Computed values

perovskite GdGaO3(001) with an orthorhombic Bi2S3(100) overlayer; r2SCAN+rVV10; separation work: 0.82 J m-2; minimum distance across the interface d_min: 2.44 Å; dipole-induced potential shift at the interface: -0.07 eV
VCr2C2 in Cmcm; DFT-PBEsol; modulus of elasticity in shear: 120 GPa; elastic modulus: 319 GPa
PbTiO3 in C2/c, monoclinic, Ti_Pb defect, optimal growth conditions for forming the defect; r2SCAN with HSE06 band edges; defect formation energy ΔHD,q (q = +2, EF = EV): -2.56 eV; defect formation energy ΔHD,q (q = +1, EF = EV): 0.43 eV; defect formation energy ΔHD,q (q = 0, EF = EV): 3.68 eV; defect formation energy ΔHD,q (q = -1, EF = EV): 7.13 eV; defect formation energy ΔHD,q (q = -2, EF = EV): 11.65 eV
Li3Ba2NbN4 in C2/c, monoclinic; DFT (r2SCAN); max. phonon frequency: 820 cm^-1; frequency of the uppermost LO branch as q → 0: 816 cm^-1; ⟨ωph⟩: 322 cm^-1; θD (from mean phonon frequency): 619 K; widest phononic band gap: 89 cm^-1; ZPE: 60.0 meV atom⁻¹
NaAg2I3 in Cc, monoclinic; r2SCAN+rVV10; E_above_hull: 63 meV atom⁻¹; cohesive energy: 2.58 eV atom⁻¹; ρ: 4.61 g/cm^3; heat of formation with spin-orbit effects included: -0.592 eV atom⁻¹
AuGaSe2 in P42/m, tetragonal; PET-OMat-S (machine-learned potential); lowest zone-center optical phonon frequency (negative if imaginary): 40.24 cm^-1
Im-3m V(100) on Pnnm In4Se3(010); r2SCAN+rVV10 with HSE06 band edges (remark: this method failed a lab check: a barrier's change between two metals on one substrate); electron Schottky barrier: 0.07 eV; hole Schottky barrier: 0.55 eV
Hf4BN3 in Pm-3m, (100) surface, ending in Hf2N2 over Hf2BN and, on the other side, ending in Hf2BN over Hf2N2; DFT (r2SCAN); mean E_surf: 1.68 J m-2; half the trace of the mean surface stress tensor (tensile positive): 3.6 N/m
ordered Hg0.5Zn0.5Te in Pna21, orthorhombic; r2SCAN with spin–orbit coupling; spin splitting of the valence band: 0.00 meV; conduction-band spin splitting: 0.00 meV; conduction-band spin-splitting coefficient α: 0.49 eV Å
YPd5Si in P4/mmm, tetragonal, Au_Pd defect (12-fold site), site fraction 1/20; rMS-RPBEl; N(E) within ~0.4 eV of EF: 0.178 states/eV per atom
Y5In2Bi2 in Cmce; r2SCAN+rVV10; net magnetic moment μ: 0.11 μB per atom
1T-VTe2 in P-3m1, -1.5% biaxial strain in the (0001) plane; r2SCAN+rVV10 (remark: doubtful); average volume per atom: 26.2 Å³/atom; vs experiment: unstrained VTe2 (C2/m): volume 24.47 Å³/atom (diffraction)
Rb2CoVS4 in Fddd, orthorhombic; r2SCAN+rVV10; pressure coefficient of the band gap dE_g/dP: 6.5 meV/GPa; calculated band-gap deformation potential dE_g/d ln V: -0.14 eV; calculated V(∂Eg^dir/∂V): 0.48 eV; normalized volume derivative of the magnetic moment, (V/M)(dM/dV): 0.38; bulk modulus: 22.2 GPa
MgHg4Te5 in I-4m2; r2SCAN+rVV10; E_above_hull: 7 meV atom⁻¹; cohesive energy: 2.06 eV atom⁻¹; ρ: 7.06 g/cm^3; heat of formation with spin-orbit effects included: -0.340 eV atom⁻¹
Au4CuBi4 in I-42m, tetragonal, under 4 GPa pressure; vdW-DF3-opt1; average volume per atom: 22.9 Å³/atom
C28H28CdCl2N8 in P-1, triclinic; r2SCAN+rVV10; heat of formation: -0.08 eV atom⁻¹
zincblende GaAs in F-43m, cubic, In_Ga–Mg_Ga; hybrid DFT (HSE06) (remark: shallow levels aren't counted); only thermodynamically stable charge state: -1 e
Ba3SbBO3 in P63/mmc, hexagonal, Va_O[0] defect, under oxygen-rich conditions; r2SCAN+rVV10; formation energy without structural relaxation: 6.69 eV; change in total magnetization: 0.0 Bohr magnetons
PaFe2B6 in Immm, orthorhombic; DFT (r2SCAN); average volume of protactinium atoms by Bader partitioning: 17.0 Å^3; average volume of iron atoms by Bader partitioning: 8.7 Å^3; average volume of boron atoms by Bader partitioning: 7.6 Å^3
PtTeSe4 in C2/m, monoclinic; r2SCAN+rVV10 (remark: has imaginary modes); most negative vibrational frequency of the lattice: -11 cm^-1
La4Zn3In in R-3m; DFT (r2SCAN); imaginary dielectric function ε2 (interband only) at 3 eV: 8.6; imaginary dielectric function ε2 (interband only) at 5 eV: 5.7
Cs2TiF2Br2Cl2 in Fmmm, orthorhombic; hybrid DFT (HSE06); calculated energy band gap: 3.21 eV
Sr2MnWO6 in P21/c, +2.4% biaxial strain in the (100) plane, other dimensions held; DFT-PBEsol (remark: not the ground state; doubtful); hole conductivity effective mass (directional harmonic mean): 0.697 mₑ
CrCl2 in Pnnm, orthorhombic; r2SCAN+rVV10; ρ: 3.07 g/cm^3; energy relative to competing phases: -32 meV atom⁻¹; cohesive energy: 3.57 eV atom⁻¹; vs experiment: density 2.88 g/cm³ (298 K), cohesive energy 3.58 eV per atom (heats of formation)